First-principles data

At the hybrid DFT (HSE06) level, YAG (Al5Y3O12) (#230) shows a calculated band-gap energy of 6.26 eV. In experiments on it, the band gap is 8.0 eV.
At the hybrid DFT (HSE06) level, tetragonal AlCuAsO (#129) shows a calculated band-gap energy of 0.00 eV.
According to hybrid DFT (HSE06), hexagonal strontium rhenium hydride SrReH9 (#194) has a calculated band-gap energy of 4.86 eV.
According to HISS, monoclinic tungsten fluoride WF3 (#12) ((001)-plane biaxial strain: +1.6%) has a calculated band-gap energy of 1.31 eV.
According to hybrid DFT (HSE06), hexagonal InGeP (#186) ((11-20)-plane biaxial strain: -4.5%) has a calculated band-gap energy of 0.00 eV.
According to DFT (PBEsol), Pt2Si (P-62m) (+4.5% shear strain between [1-100] and [0001]) has a calculated band-gap energy of 0.00 eV.
According to hybrid DFT (HSE06), monoclinic TcAcO4Br (#12) has a calculated band-gap energy of 1.88 eV.
According to hybrid DFT (HSE06), rhombohedral PbSb2Po4 (#166) has a calculated band-gap energy of 0.00 eV.
At the hybrid DFT (HSE06) level, a random solid solution of LuxY1−xNiO3 (x = 0.75) (#14) shows a calculated band-gap energy of 1.21 eV.
At the vdW-DF-cx level, Pt4Cd3Al (I4/mmm) shows a calculated band-gap energy of 0.00 eV.
At the HISS+SOC level, tetragonal In2AsAl2P5 (#119) shows a calculated band-gap energy of 0.00 eV.
At the r2SCAN+rVV10 level, SiPSe (Pnna) shows a calculated band-gap energy of 2.13 eV.
According to hybrid DFT (HSE06), monoclinic GeBrF (#11) has a calculated band-gap energy of 3.30 eV.
According to DD-r2SCANH, cubic calcium bismuth tantalum oxide Ca2BiTaO6 (#225) has a calculated band-gap energy of 3.50 eV.
At the r2SCAN+rVV10 level, tetragonal intermetallic TaNbW3 (#107) shows a calculated band-gap energy of 0.00 eV.
At the hybrid DFT (HSE06) level, tetragonal barium strontium molybdenum oxide BaSrMo2O8 (#119) shows a calculated band-gap energy of 5.41 eV. Measurements on BaSrMo2O8 (alloy, I41/a) find a band gap of 4.71 eV (nanostructure, UV-visible absorption).